A sheet of ZrAsBr (space group P3m1, #156) (1 monolayer) was studied in HSEsol, where its theoretical band gap equals 2.36 eV.
As measured, Cd0.5Zn0.5S0.5Se0.5 (wurtzite, P63mc) has a band gap of 2.45 eV (film, 300 K, optical transmission). CdZnSSe (space group R3m) was studied in rSCAN, where its theoretical band gap equals 1.11 eV.